Computed values

Within MACE-MPA-0+D3(BJ) (machine-learned potential), CaO4Br2 (Ccce) is found to have a volume of 17.1 Å³/atom.
Within r²SCAN, HoLi3Sb2 (P-3m1, trigonal) is found to have a volume of 21.1 Å³/atom.
In experiments on TaN (P6/mmm), the volume is 11.28 Å³/atom (diffraction). TaN (Cmcm, orthorhombic) was studied in HSE, where its volume equals 10.6 Å³/atom.
Within r2SCAN+SOC, GaTaHfC (P-3m1, trigonal) (+1% biaxial strain parallel to (11-20)) is found to have a volume of 15.3 Å³/atom.
La2Co (R-3m) was studied in GGA-PBEsol, where its volume equals 27.6 Å³/atom.
Within r2SCAN+rVV10, TlFr2AsCl6 (Fm-3m, cubic) is found to have a volume of 32.5 Å³/atom.
Within OFR2, Sc2PAs (R-3m, rhombohedral) is found to have a volume of 19.3 Å³/atom.
Within PET-OMat-S (machine-learned potential), ScTaPt4Ga2 (P-6m2) (at 9 GPa) is found to have a volume of 16.3 Å³/atom.
Within PET-OMat-S (machine-learned potential), Zr3HfN4Se2 (Cm, monoclinic) is found to have a volume of 15.4 Å³/atom.
AlTi6Sb (Amm2, orthorhombic) was studied in r²SCAN, where its volume equals 17.3 Å³/atom.
In experiments on In3Tm (Pm-3m), the volume is 23.53 Å³/atom (diffraction). In3Tm (Pm-3m, cubic) was studied in vdW-DF3-opt2, where its volume equals 23.9 Å³/atom.
Within HSE, ZnNiNa2O4 (P2/m, monoclinic) (uniaxial strain ε = +1.2% along [100]) is found to have a volume of 10.1 Å³/atom.